DFT results

According to r2SCAN's bands fitted to HSE06's (with spin-orbit coupling), copper tantalum telluride (Cu3TaTe4) (P-43m, #215) (temperature: 600, bands: hse06, carriers: electrons, doping: 19) has a band gap of the bands used, in HSE06 with spin-orbit coupling of 1.65 eV.

At the r²SCAN level, a neutral P vacancy in Nb2CP (P63/mmc) (P-rich) shows a unrelaxed formation energy of 2.80 eV and a change of net moment of 0.0 μB.

According to HSE06, Mg on the Zr site (MgZr) in monoclinic zirconium dioxide (remark: the host may rearrange around Mg_Zr(+2); shallow levels aren't counted) has a highest stable charge of 2 e.

At the r2SCAN and r2SCAN+rVV10 level, thallium chloroplatinate (Tl2PtCl6) (Fm-3m, #225) shows a highest polar longitudinal frequency of 341 cm-1.

According to r²SCAN, YGeF7 (P21/c) has a hole mass (along b) of 10 m_e.

At the GGA-PBEsol level, CaZnLaAg (P4mm) shows a lowest optical phonon at the zone centre (negative if imaginary) of 82.74 cm⁻¹.

At the HSE06 level, NiRhGe (F-43m, #216) shows a volume of 14.2 Å³/atom.

According to r²SCAN, sodium lanthanum tungstate (NaLaW2O8) (I-4, #82) has a gap slope with pressure of 3.6 meV/GPa, a calculated gap slope with log volume of -0.26 eV, a calculated least direct gap slope with log volume of 0.14 eV and a hydrostatic bulk modulus of 71.4 GPa.

According to r²SCAN, non-crystalline Hf0.56Si0.32Ta0.12Ox (remark: a learned potential made the glass) has a static dielectric constant of 11.491.

According to SevenNet-0 (machine-learned potential), ZrTa2Nb3 (P4/mmm) has a formation energy of 0.05 eV/atom.

According to r²SCAN, Al5Ru6Mo (Immm, #71) has a density of 8.58 g/cm³, an energy above competing phases of -3 meV/atom, a cohesive energy of 5.78 eV/atom and a states at Fermi level of 0.38 per eV per atom.

According to r2SCAN with HSE06 band edges, O vacancy in Sr2InNbO6 (P21/c) (site 4e at 0.26 0.73 0.46) has a transition level above valence band (-1/-2) of 5.24 eV.

According to r²SCAN, CePSe (C2/m, #12) has a nearest neighbours (P–P) of 2.24 Å and a nearest neighbours (Ce–Se) of 2.94 Å.

At the r²SCAN level, the (010) surface of Mn2Co3Ga (Cmmm) shows a work function of 4.59 eV.

At the MACE-MPA-0 (machine-learned potential) level, CoVSi (Pnma, #62) (ε_biax = +2% in the (010) plane) shows an energy relative to the unstrained cell of 5.583 meV/atom and a mean in-plane stress, positive in tension of 3.370 GPa.

According to HSE06, In18Mo2O30(SO6) (P-3) has a volume of 12.0 Å³/atom.

At the r2SCAN with HSE06 band edges level, Se on the Sb site (SeSb) in half-Heusler PdYSb (F-43m, #216) (at the allowed chemical potentials that minimize its formation energy) shows a formation energy with Fermi level at valence band top (charge +1) of 1.22 eV and a formation energy with Fermi level at valence band top (charge 0) of 1.63 eV.

According to AM05, tantala (Ta2O5) (Pmmn, #59) (ε_biax = -3% in the (001) plane) has a calculated smallest direct gap of 3.421 eV. Experiment gives unstrained Ta2O5 (Amm2) a band gap of 4.0 eV (powder, diffuse reflectance).

According to r²SCAN, Al3IrZr2 (R-3m, #166) has an absorption of a small sphere in water (400 to 700 nm) of 18 μm²/μm³ and an absorption of a small sphere in water (700 to 1350 nm) of 4.6 μm²/μm³.

According to r²SCAN, Al5RhCo4 (P4/mmm, #123) has a states at the Fermi level per eV per atom of its element (Co 3d) of 0.37, a states at the Fermi level per eV per atom of its element (Rh 4d) of 0.15 and a states at the Fermi level per eV per atom of its element (Al 3p) of 0.10.

At the GGA-PBEsol level, BaAgPO4 (I-4) shows a hole mass (harmonic mean over directions) of 6.909 m_e and a median energy of the optical transitions of 9.927 eV.

According to vdW-DF, ZrSnSSe3 (P3m1) (at 2 GPa) has a lowest optical phonon at the zone centre (negative if imaginary) of 17.36 cm⁻¹.

According to HSE06, Y2AgSi (Amm2) has a bulk modulus of 76 GPa.

According to r²SCAN, VCr2Ir3 (Cmmm) has a largest spin moment within a sphere of 2.53 μB.